Simulation summary

KMnMo2O8 (P-1)
functional: r²SCAN+U
average volume per atom: 16.4 Å³ per atom

ordered Hf0.5Zr0.5O2 (Pc)
functional: HSE06
average volume per atom: 11.2 Å³ per atom

YAgSe2 (R-3m)
functional: rVV10
average volume per atom: 24.8 Å³ per atom

lanthanum cuprate (La2CuO4) (P21/c)
functional: r²SCAN+U
average volume per atom: 14.7 Å³ per atom
expt.: La2CuO4 (Cmce): volume 13.58 Å³/atom (diffraction)

KRbRuO2Cl4 (I-4m2)
functional: PBEsol
average volume per atom: 24.4 Å³ per atom

Sr3CrO5 (I4/mcm)
functional: r²SCAN+U
average volume per atom: 14.8 Å³ per atom

OsIr2ZnGa2Ge2 (P-4n2)
functional: r2SCAN
average volume per atom: 15.0 Å³ per atom

RhIn2 (P-62m)
functional: PET-OMAD-S (machine-learned potential)
average volume per atom: 18.6 Å³ per atom

Ce2Fe12P7 (P-6)
functional: r2SCAN
average volume per atom: 12.5 Å³ per atom

HfZn3 (Pm-3m)
functional: r2SCAN
average volume per atom: 16.0 Å³ per atom

Ba2Pd6SiB (R-3m)
functional: r2SCAN
average volume per atom: 19.1 Å³ per atom

Fe3RuAl8 (Immm)
functional: r2SCAN
average volume per atom: 12.8 Å³ per atom

YSc3O6 (R-3)
functional: r2SCAN
average volume per atom: 13.2 Å³ per atom

Ba2LaNbO6 (C2/m), under uniaxial strain of -1% in the [010] direction
functional: vdW-DF-C09
average volume per atom: 15.9 Å³ per atom
expt.: unstrained Ba2LaNbO6 (C2/m): volume 15.61 Å³/atom (300 K, diffraction)

Ga2AlAs3 (Imm2)
functional: HSEsol
average volume per atom: 22.4 Å³ per atom

LaAg5 (F-43m)
functional: mBEEF
average volume per atom: 20.5 Å³ per atom

MgPd12Al3 (P4/mmm)
functional: r2SCAN
average volume per atom: 14.7 Å³ per atom

Ti6SiC4 (Cmcm)
functional: r2SCAN
average volume per atom: 11.8 Å³ per atom

ZrTiNi2 (P21/m)
functional: r2SCAN
average volume per atom: 15.0 Å³ per atom

Y2ScPt (Pnma)
functional: r2SCAN
average volume per atom: 25.8 Å³ per atom

MoPt2-type WPt2
functional: HSE06
average volume per atom: 15.0 Å³ per atom

Cd2HgSeTeS (C2)
functional: Stillinger-Weber (force field)
average volume per atom: 28.7 Å³ per atom

Cs3Rb2Ti8O18 (Pm)
functional: r2SCAN
average volume per atom: 14.7 Å³ per atom

ScPaS4 (C2/m)
functional: r²SCAN+rVV10
average volume per atom: 25.1 Å³ per atom

MgFe(CO3)2 (R-3)
functional: r2SCAN
average volume per atom: 9.5 Å³ per atom

Sr2Rh2Br (P63/mmc)
functional: r²SCAN+rVV10
average volume per atom: 27.3 Å³ per atom

KAg2UCl8 (P-1)
functional: r²SCAN+U
average volume per atom: 31.0 Å³ per atom

KNp2Cl8 (P-1)
functional: r²SCAN+rVV10
average volume per atom: 25.2 Å³ per atom

Pa3Ni4Si4 (Immm)
functional: r2SCAN
average volume per atom: 16.3 Å³ per atom

C22H34O4 (P-1)
functional: r²SCAN+rVV10
average volume per atom: 7.6 Å³ per atom

Sc2ZnGeO6 (R-3)
functional: LDA
average volume per atom: 10.5 Å³ per atom

Sr2Bi2S5 (P-3m1)
functional: r2SCAN
average volume per atom: 27.4 Å³ per atom